With PET-OMat-S (machine-learned potential), we obtain for ErZrBi (P4/nmm, No. 129) a shear modulus (Hill average) of 21.74 GPa, a Young's modulus (Hill average) of 59.11 GPa, an elastic constant C11 of 79.17 GPa, an elastic constant C12 of 66.49 GPa, an elastic constant C13 of 54.91 GPa and an elastic constant C33 of 128.4 GPa.
Calculations on LiTiRhSn (F-43m) with LDA yield a shear modulus (Hill average) of 69.21 GPa, a Young's modulus (Hill average) of 180.2 GPa, an elastic constant C11 of 208.8 GPa, an elastic constant C12 of 122.7 GPa and an elastic constant C44 of 95.18 GPa.
Calculations on Zr₃TiBi₂As₂ (P3m1, No. 156) with PET-OMat-S (machine-learned potential) yield a shear modulus (Hill average) of 49.04 GPa, a Young's modulus (Hill average) of 125.8 GPa, an elastic constant C11 of 138.8 GPa, an elastic constant C12 of 73.04 GPa, an elastic constant C13 of 72.54 GPa and an elastic constant C33 of 154.4 GPa.
With PBEsol, we obtain for RbGaAsH (P6₃mc, No. 186) (using the RbAlAsH cell parameters) a shear modulus (Hill average) of 22.70 GPa, a Young's modulus (Hill average) of 55.89 GPa, an elastic constant C11 of 77.47 GPa, an elastic constant C12 of 29.29 GPa and an elastic constant C13 of 16.32 GPa.
Calculations on Pt2AuCu2Pd3 (C2/m) with EAM (force field) yield a shear modulus (Hill average) of 55.77 GPa, a Young's modulus (Hill average) of 153.3 GPa, a highest zone-centre vibration of the computed cell of 225.0 cm⁻¹, an energy of mixing from Pt2AuCu5 and Pt2AuPd5 in the I4/mmm structure of 1.849 meV/atom, a Poisson's ratio (Hill average) of 0.375 and a longitudinal speed of sound in a polycrystal of 4.292 km/s.
Calculations on KRbCl₂F₂ (Cmcm, No. 63) with HSE03 yield a shear modulus (Hill average) of 6.89 GPa, a Young's modulus (Hill average) of 18.49 GPa, a highest zone-centre vibration of the computed cell of 482.7 cm⁻¹, an energy of mixing from RbClF and KClF in the I4/mmm structure of 5.018 meV/atom, a Poisson's ratio (Hill average) of 0.341 and a longitudinal speed of sound in a polycrystal of 3.285 km/s.
With PET-OMat-S (machine-learned potential), we obtain for TiNb₂CoCu₆ (P4mm, No. 99) a shear modulus (Hill average) of 32.81 GPa, a Young's modulus (Hill average) of 91.79 GPa, an elastic constant C11 of 163.7 GPa, an elastic constant C12 of 156.7 GPa, an elastic constant C13 of 141.0 GPa and an elastic constant C33 of 161.5 GPa.
Calculations on GaSc₄N₅ (I4̄, No. 82) with PET-MAD-S 1.6 (machine-learned potential) yield a shear modulus (Hill average) of 44.21 GPa, a Young's modulus (Hill average) of 120.2 GPa, an elastic constant C11 of 189.5 GPa, an elastic constant C12 of 108.9 GPa, an elastic constant C13 of 129.2 GPa and an elastic constant C33 of 172.3 GPa.
Calculations on CaAu2Al (R-3m) with PET-OMAD-S (machine-learned potential) yield a shear modulus (Hill average) of 25.20 GPa, a Young's modulus (Hill average) of 66.03 GPa, an elastic constant C11 of 132.4 GPa, an elastic constant C12 of 63.72 GPa, an elastic constant C13 of 38.97 GPa and an elastic constant C33 of 51.56 GPa.
Calculations on TiPdSi (P-62m) with MACE-MPA-0 (machine-learned potential) yield a shear modulus (Hill average) of 68.61 GPa, a Young's modulus (Hill average) of 178.8 GPa, an energy relative to the Pnma structure of 52.74 meV/atom, a Poisson's ratio (Hill average) of 0.303, a longitudinal speed of sound in a polycrystal of 5.977 km/s and a transverse speed of sound in a polycrystal of 3.177 km/s.
With PET-MAD-S 1.6 (machine-learned potential), we obtain for MgCdHgTe₃ (Imm2, No. 44) a shear modulus (Hill average) of 10.31 GPa, a Young's modulus (Hill average) of 28.34 GPa, a Poisson's ratio (Hill average) of 0.374, a longitudinal speed of sound in a polycrystal of 2.987 km/s, a transverse speed of sound in a polycrystal of 1.342 km/s and an elastic Debye temperature of 138.0 K.
With PET-MAD-S 1.6 (machine-learned potential), we obtain for Cs2Rb2HgSb2 (R-3m) (on the lattice of Cs2K2HgSb2) a shear modulus (Hill average) of 4.85 GPa, a Young's modulus (Hill average) of 12.85 GPa, an elastic constant C11 of 18.98 GPa, an elastic constant C12 of 8.92 GPa, an elastic constant C13 of 6.71 GPa and an elastic constant C33 of 27.49 GPa.
Calculations on GdScO₂ (R3̄m, No. 166) with MACE-MPA-0 (machine-learned potential) yield a shear modulus (Hill average) of 44.11 GPa, a Young's modulus (Hill average) of 114.2 GPa, an elastic constant C11 of 144.4 GPa, an elastic constant C12 of 54.42 GPa, an elastic constant C13 of 61.74 GPa and an elastic constant C33 of 197.7 GPa.
Calculations on AsNO (I2₁2₁2₁, No. 24) with PBEsol yield a shear modulus (Hill average) of 25.28 GPa, a Young's modulus (Hill average) of 62.38 GPa, a Poisson's ratio (Hill average) of 0.234, a longitudinal speed of sound in a polycrystal of 4.347 km/s and a transverse speed of sound in a polycrystal of 2.562 km/s.
With PET-MAD-S 1.6 (machine-learned potential), we obtain for cuprous chloride (F4̄3m, No. 216) (using the CuBr cell parameters) a shear modulus (Hill average) of 12.07 GPa, a Young's modulus (Hill average) of 30.17 GPa, an elastic constant C11 of 29.08 GPa, an elastic constant C12 of 15.61 GPa, an elastic constant C44 of 17.84 GPa and a Poisson's ratio (Hill average) of 0.250. In the lab, unstrained CuCl (F-43m) shows a shear modulus of 8.9 GPa, a Young's modulus of 24.8 GPa and a C12 of 36.3 GPa (single crystal, 300 K). In the lab, unstrained CuCl (cubic, F-43m) shows a C44 of 13.6 GPa (single crystal, 298 K). In the lab, unstrained CuCl (sphalerite, F-43m) shows a C11 of 45.4 GPa. In the lab, unstrained CuCl (zincblende, F-43m) shows a Poisson's ratio of 0.396 (Hill average from single-crystal stiffnesses, ultrasonic pulse).
With PET-OMat-S (machine-learned potential), we obtain for FeRhCo₂ (I4̄m2, No. 119) a shear modulus (Hill average) of 69.65 GPa, a Young's modulus (Hill average) of 178.8 GPa, an elastic constant C11 of 185.2 GPa, an elastic constant C12 of 116.5 GPa, an elastic constant C13 of 111.4 GPa and an elastic constant C33 of 189.7 GPa.
Calculations on Ag₂GaAlO₄ (Pnnm, No. 58) with PET-OMAD-S (machine-learned potential) yield a shear modulus (Hill average) of 54.20 GPa, a Young's modulus (Hill average) of 145.7 GPa, a Poisson's ratio (Hill average) of 0.344, a longitudinal speed of sound in a polycrystal of 5.775 km/s, a transverse speed of sound in a polycrystal of 2.818 km/s and an elastic Debye temperature of 418.2 K.
With EAM (force field), we obtain for Ti2Pt6CuAg3 (Cm) (remark: doubtful: it relaxed to a cell whose proportions differ from the given one's by over 8%) a shear modulus (Hill average) of 54.13 GPa, a Young's modulus (Hill average) of 148.8 GPa, a highest zone-centre vibration of the computed cell of 261.7 cm⁻¹, an energy of mixing from TiPt3Ag2 and TiPt3Cu2 in the Cmmm structure of 11.77 meV/atom, a Poisson's ratio (Hill average) of 0.375 and a longitudinal speed of sound in a polycrystal of 4.238 km/s.
Calculations on SrHfSb (I4/mmm) with SevenNet-l3i5 (machine-learned potential) yield a shear modulus (Hill average) of 22.68 GPa, a Young's modulus (Hill average) of 58.19 GPa, an elastic constant C11 of 80.68 GPa, an elastic constant C12 of 45.79 GPa, an elastic constant C13 of 28.83 GPa and an elastic constant C33 of 51.98 GPa.
Calculations on VZnCd2Sn3 (C2/m) with SevenNet-l3i5 (machine-learned potential) (remark: not the ground state; doubtful: it relaxed to a cell whose proportions differ from the given one's by over 8%) yield a shear modulus (Hill average) of 9.95 GPa, a Young's modulus (Hill average) of 27.99 GPa, a Poisson's ratio (Hill average) of 0.406, a longitudinal speed of sound in a polycrystal of 2.972 km/s, a transverse speed of sound in a polycrystal of 1.182 km/s and an elastic Debye temperature of 139.8 K.
With PET-OMat-S (machine-learned potential), we obtain for PdAuIn₂ (P3̄m1, No. 164) a shear modulus (Hill average) of 12.76 GPa, a Young's modulus (Hill average) of 36.12 GPa, an elastic constant C11 of 74.13 GPa, an elastic constant C12 of 67.32 GPa, an elastic constant C13 of 55.93 GPa and an elastic constant C33 of 150.9 GPa.
With SevenNet-l3i5 (machine-learned potential), we obtain for YLi5F8 (I-4m2) a shear modulus (Hill average) of 30.15 GPa, a Young's modulus (Hill average) of 78.73 GPa, an elastic constant C11 of 118.0 GPa, an elastic constant C12 of 36.53 GPa, an elastic constant C13 of 41.71 GPa and an elastic constant C33 of 133.0 GPa.
Calculations on KTO (Pm3̄m, No. 221) (optimized from Pm-3m input geometry) with r2SCAN yield a shear modulus (Hill average) of 135.0 GPa, a Young's modulus (Hill average) of 333.6 GPa, an elastic constant C11 of 462.9 GPa, an elastic constant C12 of 84.03 GPa and an elastic constant C44 of 107.3 GPa. When KTaO3 (Pm-3m) is measured, the shear modulus is 124 GPa, the Young's modulus is 316 GPa, the C11 is 393.6 GPa, the C12 is 103 GPa (cubic, single crystal, 298 K) and the C44 is 109 GPa (at room temperature).
With MACE-MPA-0 (machine-learned potential), we obtain for K₅AgO₂Te (P4/mmm, No. 123) a shear modulus (Hill average) of 10.90 GPa, a Young's modulus (Hill average) of 28.24 GPa, an elastic constant C11 of 41.41 GPa, an elastic constant C12 of 7.83 GPa, an elastic constant C13 of 15.18 GPa and an elastic constant C33 of 50.93 GPa.
Calculations on Cu2TlAlOSe3 (P1) with PBEsol yield a shear modulus (Hill average) of 19.05 GPa, a Young's modulus (Hill average) of 52.31 GPa, a Poisson's ratio (Hill average) of 0.373, a longitudinal speed of sound in a polycrystal of 3.845 km/s, a transverse speed of sound in a polycrystal of 1.732 km/s and an elastic Debye temperature of 214.3 K.
With MACE-MPA-0 (machine-learned potential), we obtain for PbCrF₆ (I4/m, No. 87) (remark: doubtful) a shear modulus (Hill average) of 20.72 GPa, a Young's modulus (Hill average) of 51.16 GPa, an elastic constant C11 of 59.08 GPa, an elastic constant C12 of 38.47 GPa, an elastic constant C13 of -1.12 GPa and an elastic constant C33 of 98.49 GPa.
With SevenNet-0 (machine-learned potential), we obtain for Sr₂Ca₃Bi₂O₂ (P4̄m2, No. 115) a shear modulus (Hill average) of 19.07 GPa, a Young's modulus (Hill average) of 50.01 GPa, a highest zone-centre vibration of the computed cell of 358.8 cm⁻¹, an energy of mixing from Sr5Bi2O2 and Ca5Bi2O2 in the P4/mmm structure of 3.261 meV/atom, a Poisson's ratio (Hill average) of 0.311 and a longitudinal speed of sound in a polycrystal of 3.685 km/s.
With PBEsol, we obtain for Pt₄NiCu₃ (P4/mmm, No. 123) a shear modulus (Hill average) of 79.06 GPa, a Young's modulus (Hill average) of 213.1 GPa, an elastic constant C11 of 320.7 GPa, an elastic constant C12 of 198.1 GPa, an elastic constant C13 of 201.0 GPa and an elastic constant C33 of 264.5 GPa.
Calculations on SbNi₂GaO₆ (R3, No. 146) with MACE-MPA-0 (machine-learned potential) yield a shear modulus (Hill average) of 82.02 GPa, a Young's modulus (Hill average) of 214.5 GPa, an elastic constant C11 of 310.2 GPa, an elastic constant C12 of 136.2 GPa, an elastic constant C13 of 121.0 GPa and an elastic constant C33 of 296.3 GPa.
Calculations on MnRuP₄ (P2/m, No. 10) with PET-OMat-S (machine-learned potential) yield a shear modulus (Hill average) of 111.8 GPa, a Young's modulus (Hill average) of 276.1 GPa, a highest zone-centre vibration of the computed cell of 437.4 cm⁻¹, a Poisson's ratio (Hill average) of 0.235, a longitudinal speed of sound in a polycrystal of 7.624 km/s and a transverse speed of sound in a polycrystal of 4.487 km/s.
With PBEsol, we obtain for HgZn₄S₄Te (R3m, No. 160) a shear modulus (Hill average) of 25.69 GPa, a Young's modulus (Hill average) of 68.17 GPa, an elastic constant C11 of 99.00 GPa, an elastic constant C12 of 49.93 GPa, an elastic constant C13 of 42.01 GPa and an elastic constant C33 of 125.0 GPa.
With PBEsol, we obtain for α-RbN3 (I4/mcm) a shear modulus (Hill average) of 10.56 GPa, a Young's modulus (Hill average) of 26.97 GPa, an elastic constant C11 of 37.70 GPa, an elastic constant C12 of 14.76 GPa, an elastic constant C13 of 11.82 GPa and an elastic constant C33 of 30.57 GPa.